{"formula": "MgCl2", "sg": "Pnnm", "xc": "a learned potential, harmonic, at constant volume, on a structure that the potential relaxed and DFT didn't", "harmonic heat capacity at 298 K by a learned potential [J/(mol K)]": 68.7, "measured": "MgCl2 (R-3m): heat capacity 71.4 J/(mol K) (298.15 K, evaluated compilation)"}
{"formula": "F2Gd3O4Rb", "sg": "P21/m, monoclinic", "xc": "a learned potential, harmonic, at constant volume, on a structure that the potential relaxed and DFT didn't", "harmonic heat capacity at 298 K by a learned potential [J/(mol K)]": 214}
{"formula": "LaHf4Zn8", "sg": "P6/mmm", "case": "element: La", "xc": "a learned potential, harmonic, at constant volume, on a structure that the potential relaxed and DFT didn't", "harmonic heat capacity at 298 K by a learned potential [J/(mol K)]": 313}
{"formula": "Cs2NaS4Sb", "sg": "I-42m, tetragonal", "xc": "a learned potential, harmonic, at constant volume, on a structure that the potential relaxed and DFT didn't", "harmonic heat capacity at 298 K by a learned potential [J/(mol K)]": 186.4}
{"formula": "ClTe2", "sg": "C2/m, monoclinic", "xc": "a learned potential, harmonic, at constant volume, on a structure that the potential relaxed and DFT didn't", "harmonic heat capacity at 298 K by a learned potential [J/(mol K)]": 72.9}
{"formula": "GeHSc", "sg": "Cmcm, orthorhombic", "case": "element: H", "xc": "a learned potential, harmonic, at constant volume, on a structure that the potential relaxed and DFT didn't", "harmonic heat capacity at 298 K by a learned potential [J/(mol K)]": 52.8}
{"formula": "ClILaLuO6", "sg": "P21/m, monoclinic", "case": "element: I", "xc": "a learned potential, harmonic, at constant volume, on a structure that the potential relaxed and DFT didn't", "harmonic heat capacity at 298 K by a learned potential [J/(mol K)]": 191}
{"formula": "BaClGaS4Sr2", "sg": "I4/mcm, tetragonal", "xc": "a learned potential, harmonic, at constant volume, on a structure that the potential relaxed and DFT didn't", "harmonic heat capacity at 298 K by a learned potential [J/(mol K)]": 208.8}
{"formula": "O15Te3W2", "sg": "R-3c, rhombohedral", "case": "element: Te", "xc": "a learned potential, harmonic, at constant volume, on a structure that the potential relaxed and DFT didn't", "harmonic heat capacity at 298 K by a learned potential [J/(mol K)]": 352}
{"formula": "O5Sc2Zr", "sg": "P-1, triclinic", "xc": "a learned potential, harmonic, at constant volume, on a structure that the potential relaxed and DFT didn't", "harmonic heat capacity at 298 K by a learned potential [J/(mol K)]": 148.0}
{"formula": "KTaTe2", "sg": "P-6m2, hexagonal", "case": "element: Te", "xc": "a learned potential, harmonic, at constant volume, on a structure that the potential relaxed and DFT didn't", "harmonic heat capacity at 298 K by a learned potential [J/(mol K)]": 96.0}
{"formula": "AgAsSr", "sg": "P63/mmc, hexagonal", "case": "element: Sr", "xc": "a learned potential, harmonic, at constant volume, on a structure that the potential relaxed and DFT didn't", "harmonic heat capacity at 298 K by a learned potential [J/(mol K)]": 72.6}